Computed values

Q: What does PBEsol give for BN (space group F-43m, #216)?
A: The isotropically averaged linear thermal expansion coefficient (TEC) at 300 K is 1.625 ppm/K, the Grüneisen γ(300 K) is 0.824, the Cp(300 K) is 16.228 J/(mol K) and the entropy (298.15 K) is 6.718 J/(mol K).
When it is measured, the linear thermal expansion coefficient is 4.8 10⁻⁶/K (cubic, below 500 C) and the heat capacity is 16.03 J/(mol K) (c-BN (zincblende), 300 K). When BN (P63/mmc) is measured, the standard entropy is 15 J/(mol K) (298.15 K, evaluated compilation).

Task: estimate the PBEsol result for TaP (space group P-6m2, #187).
Answer: lowest optical-branch frequency at the BZ center (negative for an imaginary mode) 346.9 cm^-1, isotropically averaged linear thermal expansion coefficient (TEC) at 300 K 4.988 ppm/K, Grüneisen γ(300 K) 1.357, Cp(300 K) 43.62 J/(mol K) and entropy (298.15 K) 48.64 J/(mol K)

Task: estimate the PET-OMAD-S (machine-learned potential) result for ordered In₀.₅Sc₀.₅N (space group R3m, #160).
Answer: lowest optical-branch frequency at the BZ center (negative for an imaginary mode) 102.2 cm^-1, isotropically averaged linear thermal expansion coefficient (TEC) at 300 K 3.935 ppm/K, Grüneisen γ(300 K) 0.749, Cp(300 K) 38.48 J/(mol K) and entropy (298.15 K) 39.54 J/(mol K)

Task: estimate the PET-OMAD-S (machine-learned potential) result for ScAu₄ (space group I4/m, #87).
Answer: lowest optical-branch frequency at the BZ center (negative for an imaginary mode) 73.56 cm^-1, isotropically averaged linear thermal expansion coefficient (TEC) at 300 K 15.89 ppm/K, Grüneisen γ(300 K) 2.892, Cp(300 K) 125.90 J/(mol K) and entropy (298.15 K) 213.25 J/(mol K)

Task: estimate the r2SCAN+rVV10, harmonic, at constant volume result for Sn₂ClF₇ (space group P4mm, #99).
Answer: molar heat capacity at constant volume at 298 K (harmonic, r²SCAN) 210 J/(mol K)

Task: estimate the harmonic phonons (r2SCAN+U, with PBE+U's Born charges) result for perovskite KNiF₃ (space group Pm-3m, #221).
Answer: vibrational entropy at 298 K (r2SCAN+U) 133.0 J/(mol K), r2SCAN+U frequency of the lowest cell-doubling zone-boundary phonon (imaginary modes listed as negative) 79 cm^-1, upper limit over lower limit of the lowest-frequency gap in the r2SCAN+U phonon spectrum (set to 1 without a gap) 1.09, r2SCAN+U wavenumber of the highest optical mode at Γ excluding the non-analytical term 446 cm^-1, largest imaginary phonon frequency (r2SCAN+U, reported as negative, 0 if none) 0 cm^-1 and lowest ω_opt(Γ) (r2SCAN+U, < 0 if imaginary) 139 cm^-1
Measurements on KNiF3 (Pm-3m) find a highest zone-centre phonon of 458 cm⁻¹ (cubic perovskite, highest of three infrared-active f1u modes, infrared absorption).

Task: estimate the PBEsol result for Cr (space group Im-3m) (at 2 GPa).
Answer: isotropically averaged linear thermal expansion coefficient (TEC) at 300 K 6.071 ppm/K, Grüneisen γ(300 K) 1.595, Cp(300 K) 22.46 J/(mol K) and entropy (298.15 K) 21.84 J/(mol K)
Measurements on Cr (Im-3m) at ambient pressure find a Grüneisen parameter of 1.3, a heat capacity of 23.9 J/(mol K) (300 K) and a standard entropy of 23.8 J/(mol K) (298.15 K, evaluated compilation). Measurements on Cr (bcc, Im-3m) at ambient pressure find a linear thermal expansion coefficient of 6.2 10⁻⁶/K (293 K).

Q: What does PBE give for B1 RbF?
A: The isotropically averaged linear thermal expansion coefficient (TEC) at 300 K is 37.86 ppm/K, the Grüneisen γ(300 K) is 1.683, the Cp(300 K) is 51.06 J/(mol K) and the entropy (298.15 K) is 83.22 J/(mol K).
Experimentally, RbF (Fm-3m) has a linear thermal expansion coefficient of 27.5 10⁻⁶/K (295 K), a Grüneisen parameter of 1.4 (NaCl structure, from thermal data), a heat capacity of 12.6 cal/(mol K) (298 K) and a standard entropy of 18 cal/(mol K) (298 K).